DFT results

the Hubbard-I limit (on PBEsol, with multiplets scaled to measurement) gives PrNdSb4 (praseodymium neodymium antimonide) (C2/m) a valence state of the f-block ion (Hubbard-I limit) of 3 and a Hubbard-I charge-transfer energy ΔCT (filled bands → f shell) of 2.7 eV.
HSE06 predicts that ScCr2VO6 (scandium chromium vanadium oxide) (R3) has a maximum absolute site-projected moment within Cr spheres of 2.44 μ_B and a maximum absolute site-projected moment within V spheres of 1.54 μ_B.
r2SCAN gives Co8Cu intermetallic (I4/mmm) a per-atom electron population of the occupied Co(3d) states of 7.8, a mean energy of the filled cobalt 3d states measured from the Fermi level of -2.89 eV, a per-atom electron population of the occupied Cu(3d) states of 9.7 and a mean energy of the filled copper 3d states measured from the Fermi level of -3.44 eV.
r²SCAN+SOC predicts that conduction-band electrons in SiNF (Pmn21) has a thermoelectric power at 900 K and a carrier density of 1e+18 cm⁻³ of -693 uV/K, a thermoelectric power at 900 K and a carrier density of 1e+19 cm⁻³ of -495 uV/K, a thermoelectric power at 900 K and a carrier density of 1e+20 cm⁻³ of -297 uV/K and a thermoelectric power at 900 K and a carrier density of 1e+21 cm⁻³ of -110 uV/K.
r²SCAN+rVV10 with HSE06 band edges predicts that a v(C) center in C7H10Al3FNO12P3 (P-1) (2i site at (0.08, 0.24, 0.3), in equilibrium with the host's decomposition products) (remark: further charges may be stable) has an E_form at the VBM (q = 0) of 0.43 eV and an E_form at the VBM (q = -1) of 6.08 eV.
BEEF-vdW predicts that CsCuS6 (cesium copper sulfide) (P-1) has a ΔEf of -0.35 eV atom⁻¹.
LDA predicts that FeCo2PdN (iron cobalt palladium nitride) (P4/mmm) (shear strain of +3.38% between the [110] and [001] directions) has a near-Fermi-level density of states (DOS, window half-width ≈ 0.2 eV) of 1.073 states/eV per atom, a spin polarization near EF of -53.19 % and a max. atomic spin moment ms of 2.540 μ_B.
GW (G0W0 from r²SCAN) gives a Hg(Zn) center (site 1 of 3) in ordered Mg0.125Cd0.125Zn0.75S (P-42m) (1 of 12 replaced) a computed widest DOS gap near the Fermi level EF of 3.190 eV and a computed E_LUMO − E_HOMO of 3.190 eV.